Computed values

[PBEsol+DMFT at 1200 K] LiMnO2 in P21/c, double counting: following, kelvin: 1200: magnetic-ion share of the DMFT DOS at the gap edge where that share is smaller (0 if gapless or if a wide band sets the gap) = 65 %
[LDA] cubic barium dichloride in #225: arithmetic mean of the Voigt and Reuss shear moduli = 14.32 GPa, Hill-averaged Young's modulus = 38.28 GPa, elastic stiffness coefficient c11 = 63.00 GPa, elastic stiffness coefficient c12 = 27.05 GPa, elastic stiffness coefficient c44 = 12.30 GPa
[r²SCAN] AuZn2 in #227: E_form = -0.10 eV per atom
[r²SCAN] LiBaAs in #187: electronic dielectric permittivity εel (r2SCAN meta-GGA) = 8.09
[DD-r2SCANH with spin-orbit coupling] PbAl2S4 in #97: smallest vertical gap relative to the band gap Eg, both from DD-r2SCANH = 0.18 eV
[VASP (HSE06 on PBE+U geometries)] Ga22In14N36:Ca (6 nm thick): defect energy level relative to the valence band maximum = 0.4943 eV, electron capture barrier height = 0.504 eV, log10 of the trap-assisted (SRH) recombination lifetime = -4.04 s, log₁₀ η_IQE (J = 10 A/cm²) = 1.90 %
[Boltzmann equation in PET-OMAD (on a structure that the potential relaxed and DFT didn't)] SrBe2P2 in #139, temperature: 300: MLIP-BTE ⟨κ_lat⟩ at 300 K = 4.60 W/mK, lattice thermal conductivity (LTC) along the highest-LTC direction, MLFF-based BTE, 300 K = 5.60 W/mK, min. principal κL (300 K, BTE, MLIP) = 2.80 W/mK, ratio of maximum to minimum directional lattice thermal conductivity at 300 K from the Boltzmann transport equation with a machine learning interatomic potential = 2.01, average lattice thermal conductivity without isotope scattering at 300 K from the Boltzmann transport equation with a machine-learned interatomic potential = 4.70 W/mK, MLIP-BTE average phonon linewidth normalized by frequency at 300 K = 3.3 %
[r2SCAN+U] Fr2MnTeO6 in #187: ρ_calc = 6.16 g cm⁻³, decomposition energy ΔEd (compound minus competing phases) = 39 meV atom⁻¹
[r²SCAN] LuCd3 in #63: ρ_calc = 9.47 g cm⁻³, decomposition energy ΔEd (compound minus competing phases) = -24 meV atom⁻¹, atomization energy per atom = 2.14 eV per atom, electronic density of states at the Fermi level N(EF) = 0.38 per eV per atom
[r2SCAN+rVV10] LiCoSe in #129: E_form = -0.60 eV per atom
[PBE+D3(BJ)] rock-salt calcium sulphide: volume per atom = 22.6 Å^3/atom [measured: volume 23.03 Å³/atom (diffraction)]
[r2SCAN+rVV10] Fe3Te in #71: volume per atom = 17.0 Å^3/atom
[r²SCAN] TaV3Fe2B4 in #38: E_form = -0.66 eV per atom
[MACE-MPA-0 (machine-learned potential)] rutile-type osmium(IV) oxide (remark: without LO-TO splitting): top zone-centre optical mode = 610 cm^-1 [measured: highest zone-centre phonon 725 cm⁻¹ (single crystal, 295 K, Raman)]
[PBE] H2N-Si(O)-O-Si-OH dimer structure (ε = +1%): sum of the strain and steric energies = 0.15 eV per dimer, ionisation energy = 4.39 eV
[PBEsol+D3(BJ)] Ca2PI in #166, biaxially strained by -2.4% in the (11-20) plane (remark: doubtful): electron band mass = 0.41 m0